When Fe₂Pt₅Zn in I4/mmm ((110)-layered antiferromagnetic order) is calculated with DFT-r2SCAN, the density is 16.61 g/cm³ and the mean distance to the nearest neighbour is 2.664 Å.

We ran DFT-PBEsol on the (201) surface of ErIr2Pt in P4/mmm and found that its surface energy is 2.11 J/m2.

When GaAlSb2 in R3m is calculated with r2SCAN+rVV10, the net magnetic moment is 0.00 μB/atom.

When Ir3Ge in Fm-3m is calculated with SevenNet-l3i5 (machine-learned potential), the volume is 14.8 Å³/atom.

We ran r2SCAN+rVV10 with HSE06 band edges on the PbI₂(0001)/TlI(010) heterointerface and found that its valence offset (film less substrate) is -1.21 eV and its conduction offset (film less substrate) is -1.26 eV.

When LiGa₂AsS₂ in I-4m2 is calculated with HSE06 with spin-orbit coupling where it matters, averaged at 300 K, over all directions, the mean hole mass in HSE06 is 0.64 mₑ.

When a random mixed crystal of V₀.₅Al₀.₅B₂ in P6/mmm is calculated with DFT-r2SCAN, the mixing energy is 24.8 meV/atom, the interaction parameter is 0.298 eV per shared site, the density is 4.18 g/cm³ and the volume above Vegard's law is -0.9 %.

We ran PET-OMAD-S (machine-learned potential) on caesium tribromide (CsBr₃) in P-1 and found that its formation energy is -1.11 eV/atom. In experiments on CsBr3 (Pnma), the formation enthalpy is -432.6 kJ/mol (298.15 K, National Bureau of Standards evaluation of measurements).

We ran MACE-MPA-0 (machine-learned potential) on Lu₄Si₃GeO₁₄ in Pm (remark: without LO-TO splitting) and found that its highest zone-center phonon frequency is 999 cm-1.

We ran r2SCAN+U on a random mixed crystal of CaV₀.₇₅Fe₀.₂₅O₃ in Pnma and found that its mean nearest neighbour distances (V–O) is 1.92 Å and its mean nearest neighbour distances (Fe–O) is 2.00 Å.

When the (1 0 0) surface of Cu₆TaNbS₈ in P-4m2 (top layer half a layer of Cu₂S₂, then CuNbS₂, Cu₂S₂ and CuTaS₂, from the bulk band edges) is calculated with DFT-r2SCAN, the surface electron affinity is 3.14 eV.

When RbLiNbBr₆ in P-31c is calculated with r2SCAN+rVV10, the hole mass (in the ab plane) is 11 m_e and the hole mass (along c) is 17 m_e.